First-principles data

RbLi2CuS2 (I4/mmm) by HSE06 -> calculated E<sub>g</sub> (direct) 4.17 eV
rock-salt lead(II) selenide (No. 225), -2% axial strain in the [001] direction by LDA -> ΔE vs. the undeformed cell 5.328 meV atom⁻¹, uniaxial stress (+ tensile, − compressive) -3.311 GPa
BaSb<sub>2</sub>Se<sub>4</sub> (No. 14) by r2SCAN+rVV10 -> cell volume per atom 30 A^3/atom; vs experimental value: volume = 29.31 Å³/atom (diffraction)
TaNbC<sub>2</sub> (No. 187) by PET-OMat-S (machine-learned potential) -> G<sub>VRH</sub> 57.10 GPa, polycrystalline Young's modulus (Hill) 158.1 GPa, elastic tensor component C<sub>11</sub> 281.9 GPa, elastic tensor component C<sub>12</sub> 261.9 GPa, elastic tensor component C<sub>13</sub> 107.5 GPa, elastic tensor component C<sub>33</sub> 545.7 GPa
CsFeTiO<sub>4</sub> (No. 216) by r2SCAN -> E<sub>f</sub> -2.5 eV atom⁻¹
Zr5Sb3As (P63/mcm) by PBEsol -> fully quasi-harmonic average linear thermal expansivity at 300 K using the PBEsol functional 11.0 10⁻⁶/K, PBEsol thermal expansion mode cancellation ratio −α<sub>neg</sub>/α<sub>pos</sub> at 300 K 0.0 %
Ba3CuPdO5 (Imma) by r2SCAN -> E<sub>f</sub> -2.0 eV atom⁻¹
Al (aluminum), -2% axial strain in the [001] direction by vdW-DF -> cell volume per atom 17 A^3/atom; vs experimental value: unstrained Al (Fm-3m): volume = 16.60 Å³/atom (diffraction)
AgBiSBr2 (Cmcm) by r2SCAN+D4 -> E<sub>f</sub> -0.6 eV atom⁻¹
Cd<sub>2</sub>HgS<sub>2</sub>Se (No. 119) by PBEsol -> cell volume per atom 26 A^3/atom
Dy<sub>2</sub>MgO<sub>2</sub>Cl<sub>4</sub> (No. 115) by r2SCAN+rVV10 -> E<sub>f</sub> -3.0 eV atom⁻¹
Ra<sub>2</sub>YNbO<sub>6</sub> (No. 225) by r2SCAN -> E<sub>f</sub> -3.3 eV atom⁻¹
Pb2ZrHfO6 (R3m) by PBE -> static dielectric constant 51
FeSi-type ruthenium monosilicide by PBEsol -> softest optical mode frequency at q = 0 (negative if unstable) 163.1 cm-1, average κ<sub>L</sub> at 300 K 15.12 W m⁻¹ K⁻¹, average κ<sub>L</sub> at 300 K (isotopically pure) 15.73 W m⁻¹ K⁻¹
rock-salt lanthanum phosphide (No. 225) by HSE06 -> calculated bandgap 0.1 eV
EuAl(BO3)2 (R-3) by the free ion's multiplets -> effective paramagnetic moment μ<sub>eff</sub> of the isolated f-electron ion at 300 K 3.1 Bohr magnetons